Simulation summary

Pmmn CuTe (001)/I4$_1$/amd NbBO$_4$ (100) interface by r²SCAN+rVV10 → minimum interfacial distance 3.22 Å, dipole-induced potential shift at the interface -0.320 eV
orthorhombic InB$_3$N$_3$P (Amm2) by r2SCAN → computed bandgap energy 0.0 eV
orthorhombic manganese tantalum vanadium oxide (MnTaV$_2$O$_8$) (Cmmm) by r²SCAN+U → site-projected magnetic moment of Mn 3.43 μB, site-projected magnetic moment of V 0.89 μB
monoclinic Ag-Ga-Al compound Ag$_2$GaAl (C2/c) by r2SCAN → density of states at the Fermi level 0.26 per eV per atom
ZrO2 (Pca21), -1.5% biaxial strain in the (010) plane by PET-MAD-S 1.6 (machine-learned potential) → atomic volume 11 Å³ per atom; vs experiment: unstrained ZrO2 (Pca21): volume 11.28 Å³/atom (diffraction)
rhombohedral MgBaC$_2$O$_6$ (R-3) by HISS → frequency of the lowest Γ-point optical mode (negative values denote imaginary frequencies) 46.07 cm-1
orthorhombic Si$_2$ON$_2$ (Cmc2$_1$), hydrogen replacing nitrogen by r²SCAN with HSE06 band edges (remark: further charges may be stable) → zero-phonon line for electron capture in charge state +2 4.18 eV, structural relaxation energy after a defect of charge +2 captures an electron 1.58 eV, mean phonon energy ħω for electron capture at q = +2 68 meV, lower-bound estimate of the Huang–Rhys parameter S for electron trapping in charge state +2 23.0, classical barrier height E$_b$ for radiationless electron capture at defect charge +2 1.07 eV, vertical emission energy for radiative electron capture by the +2 state 2.60 eV
CaPd3 (Pm-3m) by r2SCAN → atomic volume 17 Å³ per atom